Simulation summary

BaBOF₃ (P2₁/c, no. 14)
functional: DFT-r2SCAN
cell volume per atom: 13.0 Å³ per atom
expt.: volume 12.93 Å³/atom (296 K, diffraction)

Zr5Si3 on Ge(111)
functional: r2SCAN with HSE06 band edges
n-type Schottky barrier: 0.409 eV
p-type Schottky barrier: 0.243 eV

Rb₂Al₂As₂O₇ (P3̄m1, no. 164)
functional: DFT-r2SCAN
closest Al–O contact distance: 1.69 Å
closest As–O contact distance: 1.78 Å
closest Rb–O contact distance: 2.96 Å

Ba2ErRuO6 (Fm-3m)
functional: DFT-HSE06
high-frequency dielectric constant: 5.03
refractive index: 2.24
birefringence magnitude: 0.000
sub-bandgap reflectance: 0.147
α_el: 19.6 Å³ per formula unit

Hg₃In₂Se₆ (R3, no. 146)
functional: G0W0 with spin-orbit coupling
calculated bandgap energy: 0.93 eV

monoclinic double perovskite Sr₂ScNbO₆
functional: DFT-r2SCAN
shear modulus: 88.9 GPa
modulus of elasticity: 226 GPa
Poisson coefficient: 0.27
calculated density: 5.19 g/cm³
B: 162 GPa
Ranganathan–Ostoja-Starzewski anisotropy index: 0.03

Mg2CdZnSe4 (I-42m), F on Se's site, in the growth that favours it most
functional: r2SCAN+rVV10 with HSE06 band edges
defect formation energy E^f for a mid-gap Fermi level: 1.18 eV

CaAlH5 (P21/c), electrons
functional: r2SCAN + SOC
900 K Seebeck coefficient when doped to 1e+18 carriers per cubic centimeter: -602 μV K⁻¹
900 K Seebeck coefficient when doped to 1e+19 carriers per cubic centimeter: -405 μV K⁻¹
900 K Seebeck coefficient when doped to 1e+20 carriers per cubic centimeter: -213 μV K⁻¹